With HSE06, we obtain for FeGe₂LiO₆ (C2/c) a magnitude of the largest Fe magnetic moment within atomic spheres of 4.02 Bohr magnetons and a magnitude of the largest O magnetic moment within atomic spheres of 0.11 Bohr magnetons. Experimentally, FeGe2LiO6 (P21/c) has an ordered moment of 4.48 μB (for Fe, at 1.5 K, by neutron diffraction). With PBEsol, we obtain for a substitutional Al impurity at the Ge site (Al_Ge) in a sheet of germanium(II) sulfide (1 in 16) (remark: doubtful) an electron affinity χ of 4.25 eV. With r²SCAN, we obtain for Cr₂GeS₆Sc (R3) a D(EF) of 0.18 per eV per atom. With r²SCAN, we obtain for chalcopyrite zinc tin nitride (at 600 K) a κL of 22 W/m-K, a phonon thermal conductivity of the isotopically pure crystal of 23 W/m-K, a phonon thermal conductivity κph in grains of size 100 nm of 12 W/m-K, a lattice component of thermal diffusivity of 7.7 mm²/s, a CV per unit volume of 2.84 MJ/(m³ K) and a specific-heat-weighted anharmonic phonon linewidth in percent of frequency of 1.0. With r2SCAN+U, we obtain for TlFe(AsO4)2 (I-4m2) a ⟨q_Bader⟩(Tl) of 1.87 e, a ⟨q_Bader⟩(Fe) of 2.04 e, a ⟨q_Bader⟩(As) of 2.81 e and a ⟨q_Bader⟩(O) of -1.19 e. With r2SCAN+D4, we obtain for Nb₃Sb₂Te₅ (I4̄3m) a heat of formation of -0.49 eV per atom. With HSE06, we obtain for the Nb-Ta-W compound NbTaW (Imma) a wavenumber of the lowest-lying optical phonon at the Brillouin zone centre (negative if imaginary) of 109.9 cm^-1. Calculations on the neutral F vacancy (V_F) (4-fold site) in CsF₆RbTe (P3) (27-atom cell) with DD-RSH-CAM yield a calculated maximum bandgap in the neighbourhood of the Fermi energy of 5.134 eV, a calculated energy separation between the highest filled and lowest empty states of 5.134 eV, a total spin magnetic moment of the cell of 1 Bohr magnetons and a max. atomic spin moment ms of 0.639 Bohr magnetons. Calculations on Cd₂Hg₂Mg₂S₅Te (C2) (+3% uniaxial strain along [010], other dimensions held) with MACE-MPA-0 (machine-learned potential) yield a wavenumber of the lowest-lying optical phonon at the Brillouin zone centre (negative if imaginary) of 10.36 cm^-1. With r2SCAN+rVV10, we obtain for CdHo₂S₄ spinel (at 600 K) a 50% thermal conductivity accumulation frequency at 100 nm grain size of 41 cm^-1 and a 90% thermal conductivity accumulation frequency at 100 nm grain size of 115 cm^-1. Calculations on the barium palladium telluride BaPdTe (F4̄3m) (on the lattice of CaPdTe) with HSE06 yield a calculated minimum vertical band gap of 2.037 eV. With HSE06, we obtain for F₇H₈KN₂Si (P2₁2₁2₁) a calculated minimum direct band gap of 8.69 eV.